Calculated properties

Formula; Symmetry; System; Theory; Remark; Result; observed
Al2Cs2O10Sn3; C2/m, monoclinic; -; r2SCAN meta-GGA; -; "shear modulus 59 GPa; Young's modulus 154 GPa"; -
Al2Cu3LaO6; C2/m, monoclinic; -; GGA-PBEsol; -; "hole mass (harmonic mean over directions) 2.225 m_e; shear modulus (Hill average) 56.63 GPa; Young's modulus (Hill average) 150.3 GPa; highest zone-centre vibration of the computed cell 748.2 cm⁻¹; Poisson's ratio (Hill average) 0.328; longitudinal speed of sound in a polycrystal 6.337 km/s"; -
α-tantalum hemicarbide; -; biaxially strained by -3.6% in the (0001) plane; r2SCAN meta-GGA; -; "lowest optical phonon at the zone centre (negative if imaginary) 130.3 cm⁻¹; resistivity from phonons at 300 K (in the basal plane) 12.68 μΩ cm; resistivity from phonons at 300 K (along c) 13.06 μΩ cm; electron-phonon coupling constant λ 0.185; electrons' mean free path at 300 K 19.03 nm"; unstrained Ta2C (P-3m1): resistivity = 49 μΩ cm (293 K)
BrSTi; Pmmn, orthorhombic; -; PBEsol+DMFT at 600 K, paramagnetic; -; "mass enhancement by DMFT 1.4; electronic heat capacity coefficient γ by DMFT, per formula unit 5.1 mJ/(mol K²); largest instantaneous local moment along one axis by DMFT 1.51 μB; paramagnet's largest lasting local moment along one axis by DMFT 0.2 μB; paramagnet's gap by DMFT 0.0 eV"; -
AsBaLi; P63/mmc, hexagonal; -; DFT-LDA; -; lowest optical phonon at the zone centre (negative if imaginary) 64.05 cm⁻¹; -
BiO3Ru; R3c, rhombohedral; substitutional Sn impurity at the Bi site (Sn_Bi), 1 in every 6 substituted; AM05; doubtful; density of states within about 0.4 eV of the Fermi level 0.578 states/eV per atom; -
Rb3FeO4; Fmm2; -; r2SCAN+U; -; "density 3.98 g/cm³; energy above competing phases 32 meV/atom"; -
Au2KO4; I41/a, tetragonal; -; GGA-PBE; -; formation energy -0.52 eV per atom; -
rubidium telluride; I41/amd, tetragonal; -; r2SCAN+rVV10; -; "density 2.30 g/cm³; cohesive energy 2.41 eV/atom"; Rb2Te (phase not stated): density = 3.62 g/cm³ (pycnometric)
cesium chloride; R-3m, rhombohedral; -; PET-OMAD-S (machine-learned potential); -; "shear modulus (Hill average) 10.53 GPa; Young's modulus (Hill average) 26.44 GPa; elastic constant C11 36.80 GPa; elastic constant C12 8.64 GPa; elastic constant C44 8.65 GPa; Poisson's ratio (Hill average) 0.256"; "CsCl (CsCl structure, Pm-3m): Young's modulus = 25.17 GPa (polycrystal, 298 K, Voigt-Reuss-Hill average of single-crystal constants, from single-crystal elastic constants); CsCl (Pm-3m): Poisson's ratio = 0.264 (isotropic value compiled from measured elastic data); CsCl (cubic, Pm-3m): shear modulus = 10 GPa (polycrystal, 293 K)"
L12 FePd3; -; -; GGA-PBEsol; -; "density 11.13 g/cm³; mean distance to the nearest neighbour 2.705 Å; lattice constant a 3.825 Å; mean distance from the Pd site to its 12 nearest neighbours 2.705 Å"; a = 3.854 Å (AuCu3 type, 296 K, partially ordered, 12% Pd on Fe sites, X-ray powder diffraction)
nickel oxide; R-3m, rhombohedral; -; GGA-PBEsol; -; largest spin moment on one atom 1.266 μB; ordered moment = 2 μB (rhombohedral, for Ni, neutron diffraction)
Mg3PbS4; Pm-3m, cubic; -; LAK; -; "density of states within about 0.4 eV of the Fermi level 0.011 states/eV per atom; energy of mixing from PbS and MgS in the Fm-3m structure 209.6 meV/atom"; -
Ca2Na3O6Ta; Fddd, orthorhombic; temperature: 300; r2SCAN meta-GGA; -; "lattice thermal conductivity in its best direction at 300 K by the Boltzmann equation in r2SCAN 4.69 W/(m K); mean lattice thermal conductivity with one isotope of each element at 300 K by the Boltzmann equation in r2SCAN 4.60 W/(m K); share of the heat-carrying phonons' scattering that is by four-phonon collisions at 300 K by the Boltzmann equation in r2SCAN 8 %; free path beyond which half of the heat is carried at 300 K by the Boltzmann equation in r2SCAN 40.7 nm"; -
FeS; R32; u: 6.8, double counting: following, kelvin: 600; PBEsol+DMFT at 600 K with U = 6.8 eV, paramagnetic; -; "paramagnet's gap by DMFT 0.0 eV; paramagnet's largest lasting local moment along one axis by DMFT 3.6 μB; largest instantaneous local moment along one axis by DMFT 3.64 μB"; FeS (phase not stated): band gap = 0.1 eV
MnO3Rh; R3, rhombohedral; -; HSE06 hybrid DFT; -; net magnetic moment 0.80 μB per atom; -